Simulation summary

Crystal	Space group	Case	experiment	Functional	Remark	Result
Cs16Ag7Bi8InBr48	I4/m	-	-	HSEsol	-	D_calc 4.98 g cm⁻³
K2MnCrN4	C2	-	-	DFT-r2SCAN	-	magnetic moment per atom 0.14 μB per atom
CsCaP	P4/nmm	+1% biaxial strain in the (001) plane	-	DFT-PBEsol	-	lowest zone-center optical phonon frequency (negative if imaginary) 47.74 cm^-1; one-third of the trace of the high-frequency dielectric tensor 6.049; orientationally averaged refractive index in the long-wavelength limit 2.459; refractive index difference n_e − n_o -0.026
Hf2MoIr	P4/mmm	-	-	DFT-r2SCAN	-	formation energy -0.59 eV per atom
Na6O(AsO4)Br	F-43m	-	-	DFT-r2SCAN	-	average Bader volume per Na atom 9.6 Å^3; average Bader volume per As atom 8.0 Å^3; average Bader volume per O atom 20.4 Å^3; average Bader volume per Br atom 48.2 Å^3
BaLaNi2Sb2	P-3m1	-	-	r2SCAN+rVV10	-	minimum Ni–Sb interatomic distance 2.53 Å; minimum La–Ni interatomic distance 3.24 Å; minimum Ba–Sb interatomic distance 3.52 Å
RhTe(10-11) grown on SnS(100)	-	-	-	r2SCAN+rVV10	-	minimum interfacial distance 2.28 Å; interface dipole barrier 0.64 eV
Mg(10-10) grown on ScTe(10-10)	-	-	-	r2SCAN+rVV10	-	separation work 0.529 J/m^2; minimum interfacial distance 2.87 Å; contact potential difference Φ(film) − Φ(substrate) 0.155 eV
C12H12N4	P21/c	-	-	r2SCAN+rVV10	-	46 component of the elastic stiffness tensor in Voigt notation -0.6 GPa
V3Se4	P63/m	-	-	DFT-HSE06	-	calculated E_g 1.04 eV
2H-MoS2	-	-	-	HSE06 + SOC	-	undoped Seebeck coefficient at 900 K in the density-of-states scattering model 690 μV K⁻¹
Sr3Al2Sn2	Immm	-	-	r2SCAN + SOC	The undoped crystal's own electrons and holes change the coefficient by 10 μV/K or more up to 10²¹ per cm³ at 300 K, up to 10²¹ at 600 K and up to 10²¹ at 900 K, and the second set's often at heavier doping and lower temperature too. Those values, of which some even have their sign reversed, hang on the overlap, and on giving electrons and holes the same relaxation time. r2SCAN can close a real gap. HSE06 gives these bands no gap	intrinsic a-axis conductivity per unit relaxation time (σ_a/τ) at T = 300 K 160 ×10¹⁸ per Ω m s; intrinsic a-axis conductivity per unit relaxation time (σ_a/τ) at T = 600 K 160 ×10¹⁸ per Ω m s; intrinsic a-axis conductivity per unit relaxation time (σ_a/τ) at T = 900 K 160 ×10¹⁸ per Ω m s; undoped electrical conductivity over relaxation time along the b axis at 300 K 150 ×10¹⁸ per Ω m s; undoped electrical conductivity over relaxation time along the b axis at 600 K 140 ×10¹⁸ per Ω m s; undoped electrical conductivity over relaxation time along the b axis at 900 K 140 ×10¹⁸ per Ω m s
GaAl14Si	Amm2	-	-	DFT-r2SCAN	-	unscreened Drude plasma frequency ħω_p 9.48 eV; lowest bare plasma energy over all polarisations 9.20 eV; lowest plasmon excitation energy 16.06 eV; negative of the ratio of the real to the imaginary part of the permittivity at 633 nm 2.6; solar-weighted absorptance of an optically thick sample 8 %; VLT (10 nm film) 7 %
Li2ZnSi	F-43m	-	-	mTASK	-	electron band mass 0.45 m_0
RbLiPbCl6	P312	-	-	r2SCAN+rVV10	-	electron band mass 1.50 m_0
beta-GaO(OH)	-	-	GaO(OH) (α, orthorhombic, Pnma): optical gap = 5.27 eV (direct allowed, sol-gel film on quartz annealed at 300 C, UV-VIS absorption)	DFT-r2SCAN	-	calculated E_g 4.09 eV
Fe2CoPtN	P4/mmm	-	-	DFT-r2SCAN	-	N 2p orbital occupancy per atom 4.4; occupied N 2p band centre relative to E_F -6.71 eV
scheelite-type YVO4(211)	I41/a	-	-	DFT-r2SCAN	-	surface energy 1.03 J/m^2
Cs2Ni3PuF12	C2/m	-	-	r2SCAN+U	-	abs(m_spin) on Ni (SOC) 1.74 Bohr magnetons; abs(m_spin) on Pu (SOC) 3.37 Bohr magnetons; net spin magnetisation including spin-orbit coupling 1.86 μB per formula unit
Sr3MgPdO6	R-3c	at T = 300 K	-	DFT-r2SCAN	-	lattice thermal conductivity along the a axis 4.7 W/(m·K); phonon thermal conductivity along b 4.7 W/(m·K); c-axis phonon thermal conductivity k_ph 6.6 W/(m·K)
Au2O(SeO3)2	Pba2	Li_{i} center, in equilibrium with the host's decomposition products	-	r2SCAN+rVV10 with HSE06 band edges	further charges may be stable	formation energy ΔE_f with the Fermi level at the center of the bandgap 1.04 eV
OsNF3	Cmcm	-	-	r2SCAN+rVV10	-	abs(m_spin) on Os (SOC) 0.16 Bohr magnetons; abs(m_spin) on N (SOC) 0.04 Bohr magnetons
MgO	P42/mnm	-0.5% [110] uniaxial strain	unstrained MgO (Fm-3m): thermal conductivity = 60 W/(m K) (295 K), thermal conductivity = 36 W/(m K) (approximate value), thermal conductivity = 37.7 W/(m K) (298 K)	DFT-PBEsol	-	lowest zone-center optical phonon frequency (negative if imaginary) 103.5 cm^-1; directionally averaged lattice thermal conductivity κ_L at 300 K 69.59 W/(m·K); phonon thermal conductivity perpendicular to the c-axis at 300 K 62.35 W/(m·K); c-axis lattice thermal conductivity at 300 K 84.07 W/(m·K); average κ_L at 300 K (isotopically pure) 75.15 W/(m·K)
Ca2Si5N8	Cc	at 600 K	-	DFT-r2SCAN	-	a-axis lattice thermal conductivity of a single 100 nm grain 3.3 W/(m·K); b-axis lattice thermal conductivity of a single 100 nm grain 2.6 W/(m·K); intragrain lattice thermal conductivity along c for a grain size of 100 nm 3.4 W/(m·K)
ordered Hf0.75Ti0.25Ir3	P4/mmm	-	-	DFT-r2SCAN	-	resistivity × MFP, worst axis 10.7 ×10⁻¹⁶ Ω m²
CaFeOSe	Cmc21	-	-	DFT-r2SCAN	-	rms displacement of Ca along the a axis at 298 K 0.091 Å; root-mean-square displacement of calcium atoms along b at 298 K 0.110 Å; r.m.s. amplitude of thermal vibration of Ca along the c-axis at T = 298 K 0.092 Å; rms displacement of Fe along the a axis at 298 K 0.100 Å; root-mean-square displacement of iron atoms along b at 298 K 0.110 Å; r.m.s. amplitude of thermal vibration of Fe along the c-axis at T = 298 K 0.102 Å
a-B0.54Si0.31Ti0.15O1.73	-	-	-	r2SCAN+rVV10	a learned potential made the glass	electronic dielectric constant ε_el 2.53; total static dielectric constant 5.08
Mn(SCN)2	C2/m	-	-	r2SCAN+rVV10	without LO-TO splitting	ω_max(Γ) 2141 cm^-1
CsNbO3	P4mm	-	-	DFT-PBEsol	-	lowest zone-center optical phonon frequency (negative if imaginary) 88.64 cm^-1; one-third of the trace of the high-frequency dielectric tensor 4.322; orientationally averaged refractive index in the long-wavelength limit 2.079; refractive index difference n_e − n_o -0.299
Sb4SiTe7	P-3m1	conduction electrons	-	r2SCAN + SOC	The undoped crystal's own electrons and holes change the coefficient by 10 μV/K or more up to 10¹⁹ per cm³ at 300 K, up to 10¹⁹ at 600 K and up to 10²⁰ at 900 K, and the second set's often at heavier doping and lower temperature too. Those values, of which some even have their sign reversed, hang on the gap, and on giving electrons and holes the same relaxation time. r2SCAN usually makes a gap too narrow. HSE06 gives these bands a gap of 0.08 eV	Seebeck coefficient α for a doping density of 1e+21/cm³ at 900 K -103 μV K⁻¹
Ag2CdSnS4	I-42m	Cd vacancy, in the growth that favours it most	-	r2SCAN+rVV10 with HSE06 band edges	further charges may be stable	formation energy in the 0 charge state with the Fermi level at the valence band maximum 1.89 eV; formation energy in the -1 charge state with the Fermi level at the valence band maximum 2.52 eV; formation energy in the -2 charge state with the Fermi level at the valence band maximum 2.95 eV
TiMnAs	P-62m	-	-	PBEsol+DMFT	-	highest long-lived on-site d-electron moment in the paramagnetic (PM) phase 0.835 Bohr magnetons; largest unscreened (instantaneous) d-shell local moment 2.133 Bohr magnetons; quasiparticle mass renormalisation 1.994